First-principles data

r2SCAN run on (011)-oriented WMo2Al surface in Ama2, terminated by half a plane of Mo, with Mo2Al beneath and, on the other side, terminated by half a plane of Mo, with WMoAl beneath finished: γ_avg = 2.98 J m-2, average isotropic surface stress (positive = tensile) = 2.3 N/m
r2SCAN run on Ag7Au5 in C2/m finished: DOS at the Fermi level = 0.26 per eV per atom
revTPSS run on cubic Rb2S finished: average volume per atom = 39.7 Å^3/atom [measured: volume 37.31 Å³/atom (diffraction)]
r2SCAN+rVV10 with HSE06 band edges run on AcCl3 in P63/m, copper in an interstitial position, in the growth limit that most favours this defect (remark: further charges may be stable) finished: formation energy at the VBM for charge state +2 = -3.13 eV, formation energy at the VBM for charge state +1 = -1.91 eV, formation energy at the VBM for charge state 0 = 3.63 eV, formation energy at the VBM for charge state -1 = 9.01 eV, formation energy at the VBM for charge state -2 = 15.54 eV
r2SCAN+rVV10 run on C14H15N3O5S2 in P1 finished: hole effective mass mh* at 6° from [010] = 14 mₑ, hole eff. mass (7° from bc-plane normal) = 25 mₑ
the Bethe-Salpeter equation (on r2SCAN's bands) run on Y4CoSc3W4O24 in P1 finished: Eb^BSE (lowest singlet exciton) = 1.620 eV, splitting between the lowest singlet and the first non-dark singlet = 1320 meV, ΔEST = 644.8 meV
r2SCAN run on MgCuP in P4/nmm finished: shear modulus μ = 49.5 GPa, Young's modulus = 128 GPa, Poisson's ratio σ = 0.29, ρ_calc = 4.40 g/cm^3, modulus of hydrostatic compression = 99.5 GPa, universal anisotropy index A^U = 1.4
r2SCAN+rVV10 with HSE06 band edges run on CuBr(110) [F-43m] grown on AlP(110) [F-43m] (remark: not checked against measurements) finished: valence band offset (film relative to the substrate) = 0.09 eV, conduction band offset (film relative to the substrate) = 0.01 eV
r2SCAN run on LiPrO2 in P21/c finished: cV(298 K) = 0.446 J/(g K)
r2SCAN run on La2Pt4Al3 in Cmce finished: La 5d orbital occupancy per atom = 2.2, centre of gravity of the occupied La 5d states with respect to the Fermi energy = -3.16 eV, La 4f orbital occupancy per atom = 0.2, centre of gravity of the occupied La 4f states with respect to the Fermi energy = -2.55 eV, Pt 5d orbital occupancy per atom = 9.0, centre of gravity of the occupied Pt 5d states with respect to the Fermi energy = -3.84 eV
r2SCAN+rVV10 run on ZnCr2Te4 in Fd-3m finished: elastic stiffness constant C11 = 91.3 GPa, elastic stiffness constant C12 = 45.2 GPa, elastic stiffness constant C44 = 34.5 GPa
PBEsol run on Pb2SnSiP4 in I-4 finished: average volume per atom = 23.8 Å^3/atom